Computed values

tetragonal HfAu in P4/nmm, tetragonal by r²SCAN (remark: without LO-TO splitting) → highest zone-center phonon 162 cm⁻¹
chalcopyrite zinc tin arsenide, uniaxially strained by -0.8% along [001] by r²SCAN (remark: without LO-TO splitting) → highest zone-center phonon 236 cm⁻¹
YInO3 in Pnma by r²SCAN (remark: without LO-TO splitting) → highest zone-center phonon 630 cm⁻¹; vs measured: YInO3 (P63cm): highest zone-centre phonon 611 cm⁻¹ (powder, 295 K, Raman)
D022 VAl3 in I4/mmm, +1% biaxial strain in the (110) plane, other dimensions held by HISS (remark: without LO-TO splitting) → highest zone-center phonon 410 cm⁻¹
rhombohedral Ga₂SeS in R3m, rhombohedral, -1% (0001) biaxial strain by rev-vdW-DF2 (remark: without LO-TO splitting) → highest zone-center phonon 332 cm⁻¹; vs measured: unstrained GaSe0.5S0.5 (alloy, layered hexagonal, P63/mmc): highest zone-centre phonon 340 cm⁻¹ (Raman spectroscopy)
monoclinic Ta₂Li in P2₁/m, monoclinic by HSE06 (remark: without LO-TO splitting) → highest zone-center phonon 387 cm⁻¹
triclinic C₂H₂BClF₃N in P-1, triclinic by rVV10 (remark: without LO-TO splitting) → highest zone-center phonon 3068 cm⁻¹
trigonal CsSnGaCl₆ in P312, trigonal by r²SCAN (remark: without LO-TO splitting) → highest zone-center phonon 274 cm⁻¹
Zr4Ag in C2/m by PET-OMAD-S (machine-learned potential) (remark: without LO-TO splitting) → highest zone-center phonon 176 cm⁻¹
orthorhombic BaGd₂Se₄ in Pnma, orthorhombic by r2SCAN+rVV10 (remark: without LO-TO splitting) → highest zone-center phonon 208 cm⁻¹
orthorhombic V₅Al in Cmmm, orthorhombic by HSE06 (remark: without LO-TO splitting) → highest zone-center phonon 390 cm⁻¹
cubic double perovskite strontium zinc tungstate by r²SCAN (remark: has imaginary modes; without LO-TO splitting) → highest zone-center phonon 873 cm⁻¹; vs measured: Sr2ZnWO6 (P21/c): highest zone-centre phonon 855 cm⁻¹ (powder, Raman)
tetragonal Rh₂ZnGe in P4/mmm, tetragonal by HSE06 (remark: without LO-TO splitting) → highest zone-center phonon 239 cm⁻¹
tetragonal TiCuAl₂ in I-4m2, tetragonal by HSEsol (remark: without LO-TO splitting) → highest zone-center phonon 366 cm⁻¹
DyMn2O6 in P-31m by SevenNet-0 (machine-learned potential) (remark: not the ground state; without LO-TO splitting) → highest zone-center phonon 668 cm⁻¹
Pt2NiPdTe8 in P-1 by rVV10 (remark: without LO-TO splitting) → highest zone-center phonon 193 cm⁻¹
monoclinic AgTeO₄ in P2₁/c, monoclinic by r²SCAN (remark: without LO-TO splitting) → highest zone-center phonon 746 cm⁻¹
triclinic C₁₄H₁₆Ag₂N₆O₈ in P-1, triclinic, under 4 GPa by rVV10 (remark: without LO-TO splitting) → highest zone-center phonon 3174 cm⁻¹
trigonal RbKZn₂P₂ in P-3m1, trigonal by HSE06 (remark: without LO-TO splitting) → highest zone-center phonon 316 cm⁻¹
3R-MoSe2 in R3m by GFN1-xTB (tight binding) (remark: doubtful: it relaxed to a cell whose proportions differ from the given one's by over 8%; without LO-TO splitting) → highest zone-center phonon 290 cm⁻¹; vs measured: MoSe2 (monolayer, P63/mmc): highest zone-centre phonon 355.1 cm⁻¹ (monolayer, 4 K, near-resonant Raman)
rhombohedral Li₈PtO₆ in R-3, rhombohedral by r²SCAN (remark: without LO-TO splitting) → highest zone-center phonon 664 cm⁻¹
LaIr2B2N in I4/mmm, +0.8% uniaxial strain along [001] by r²SCAN (remark: without LO-TO splitting) → highest zone-center phonon 1046 cm⁻¹
ZrTaSnTe6 in P3m1 by rVV10 (remark: without LO-TO splitting) → highest zone-center phonon 209 cm⁻¹
tetragonal Ga₃NAs₂ in I-4m2, tetragonal, +1.5% (001) biaxial strain by PBEsol (remark: without LO-TO splitting) → highest zone-center phonon 419 cm⁻¹
trigonal Pb₆SSe₄Te in P3m1, trigonal by r²SCAN (remark: without LO-TO splitting) → highest zone-center phonon 205 cm⁻¹
EuAl3(BO3)4 in C2 by r²SCAN (remark: without LO-TO splitting) → highest zone-center phonon 1373 cm⁻¹
monoclinic manganese metasilicate (MnSiO₃) in C2/c, monoclinic by r2SCAN+U (remark: without LO-TO splitting) → highest zone-center phonon 1034 cm⁻¹
rhombohedral Na₂ScO₆I in R-3, rhombohedral by SOGGA (remark: without LO-TO splitting) → highest zone-center phonon 802 cm⁻¹
LuTaS4 in P2/c by r²SCAN (remark: without LO-TO splitting) → highest zone-center phonon 436 cm⁻¹
C in Fd-3m by r²SCAN (remark: without LO-TO splitting) → highest zone-center phonon 1323 cm⁻¹; vs measured: highest zone-centre phonon 1332 cm⁻¹ (diamond, single crystal, Raman)
orthorhombic antimony(III) oxyfluoride (SbOF) in Pbca, orthorhombic by r2SCAN+rVV10 (remark: without LO-TO splitting) → highest zone-center phonon 723 cm⁻¹
monoclinic MnTi₂S₄ in C2/m, monoclinic by PBEsol (remark: without LO-TO splitting) → highest zone-center phonon 387 cm⁻¹